Calculated properties

r2SCAN run on Cd2Ce in P6/mmm, hexagonal finished: plasma frequency = 3.92 eV, rms Fermi velocity = 5.02 ×10⁵ m/s, resistivity times mean free path = 17.1 ×10⁻¹⁶ Ω m², lowest plasma frequency = 2.89 eV, highest plasma frequency = 5.43 eV, resistivity times mean free path along best axis = 9.22 ×10⁻¹⁶ Ω m²
HSE06 run on tetradymite-type Sb2SeTe2 in R-3m, rhombohedral, N_Te finished: transition level above valence band (0/-1) = 0.00 eV, transition level below conduction band (0/-1) = 0.35 eV
r2SCAN run on C3Nb2Sb3Zr4 in C2/c, monoclinic finished: band centre from the Fermi level (filled shells, Sb 5s) = -9.91 eV, electrons per atom (filled shells, Sb 5p) = 3.5, band centre from the Fermi level (filled shells, Sb 5p) = -3.38 eV
a dielectric-dependent hybrid with spin–orbit coupling run on LaAl0.75Sc0.25O3/SrHf0.25Ge0.75O3 on LaAl0.75Sc0.25O3(001) finished: hole barrier from the first layer into the second = 0.170 eV, theoretical first layer's gap = 5.934 eV, theoretical second layer's gap = 4.750 eV
r2SCAN run on CoIrTaZn in F-43m, cubic finished: plasma frequency = 3.02 eV, rms Fermi velocity = 4.00 ×10⁵ m/s, resistivity times mean free path = 23.1 ×10⁻¹⁶ Ω m²
r2SCAN+rVV10 with HSE06 band edges run on monoclinic HfSe3(001)/tetragonal PbTiO3(100) finished: valence offset (film less substrate) = -0.11 eV, conduction offset (film less substrate) = -2.14 eV
r2SCAN run on Au2SnZn in Pmmn, orthorhombic finished: interband ε2 (0.5 eV) = 70, interband ε2 (0.75 eV) = 39, interband ε2 (1 eV) = 39, interband ε2 (1.25 eV) = 27, interband ε2 (1.5 eV) = 18, interband ε2 (2 eV) = 20
r2SCAN run on La2NiIrZn4 in Amm2 finished: interband ε2 (3 eV) = 15, interband ε2 (5 eV) = 6.9
r2SCAN run on Ag4As3Ba2Ca2P in Cm, monoclinic finished: volume = 24.5 Å³ per atom
r2SCAN+rVV10 run on Sr4HfTi3O12 in Cmmm finished: theoretical band gap = 2.31 eV
r2SCAN with spin–orbit coupling run on O5Pb2W in C2/m, monoclinic finished: r2SCAN gap with the coupling = 3.24 eV; vs experimental value: optical gap 3.9 eV (at an unstated temperature, by ultraviolet and visible reflectance, on a powder)
PET-OMat-S (machine-learned potential) run on AlIn2N2Sb in P3m1, trigonal finished: formation energy = -0.10 eV per atom
r2SCAN run on Cs3Na4RbSe2Te2 in I4mm, tetragonal finished: hole mass (harmonic mean over directions) = 1.088 m_e, highest zone-centre vibration of the computed cell = 200.2 cm⁻¹, energy of mixing from Rb2Na2SeTe and Cs2Na2SeTe in the P4mm structure = 0.828 meV/atom
r2SCAN run on In13NaNi6 in I-4m2, tetragonal finished: magnetic moment = 0.00 μB per atom
r2SCAN+rVV10 run on S2Se2VW in P-6m2, hexagonal, at 300 K finished: lattice thermal conductivity = 56 W/(m K), isotopically pure lattice thermal conductivity = 65 W/(m K), lattice thermal conductivity in 100 nm grains = 20 W/(m K), lattice thermal diffusivity = 29 mm²/s, isochoric heat capacity = 1.90 MJ/(m³ K), heat capacity weighted anharmonic linewidth percent of frequency = 0.46
PBEsol with spin–orbit coupling run on Ba5Ga5Sn in P-6m2 finished: plasma energy = 2.5 eV, root mean square Fermi speed = 0.47 ×10⁶ m/s, states of both spins at Fermi level = 0.31 per eV per atom, electron phonon coupling lambda = 0.49, transport electron phonon coupling = 0.45, phonon energy below which half of the transport coupling lies = 8.3 meV
r2SCAN run on tetragonal NaO3Ta(100) in P4/mbm, tetragonal finished: surface energy = 1.21 J/m²
r2SCAN+rVV10 run on Ag2Bi5Ca5 in C2/m, monoclinic finished: nearest neighbours (Ag–Bi) = 2.83 Å, nearest neighbours (Ca–Ag) = 3.06 Å, nearest neighbours (Bi–Bi) = 3.16 Å, nearest neighbours (Ca–Bi) = 3.19 Å
r2SCAN run on Hf2FeGa in P4/mmm finished: electrons per atom (filled shells, Ga 4p) = 2.4, band centre from the Fermi level (filled shells, Ga 4p) = -3.09 eV
r2SCAN run on NaCd2InS4 in I-42m, (100) surface, 6.0 Å film finished: surface ionization energy = 5.84 eV
rev-vdW-DF2 run on Mo4S5Te3 in Pm, monoclinic, S_i^0, 24-atom cell, from the pure elements (remark: doubtful: it includes the strain energy of another functional's geometry) finished: formation energy = 0.68 eV
r2SCAN run on Cs2O3Pb in Cmcm, orthorhombic finished: energy above hull = 0.0 meV/atom, cohesive energy = 3.47 eV/atom, density = 6.37 g/cm³, formation energy with spin-orbit coupling = -1.320 eV/atom
r2SCAN run on Cd2Cs2O4Sr in C2/m, monoclinic finished: mean Bader charge (Cs) = 0.80 e, mean Bader charge (Sr) = 1.58 e, mean Bader charge (Cd) = 1.05 e, mean Bader charge (O) = -1.32 e
HSE06 run on CoMoRu2(11-20) in P-6m2, hexagonal, 4.0 Å film finished: density of states within about 0.2 eV of the Fermi level = 0.317 states/eV per atom, spin polarisation near the Fermi level = -5.42 %, largest spin moment on one atom = 2.270 μB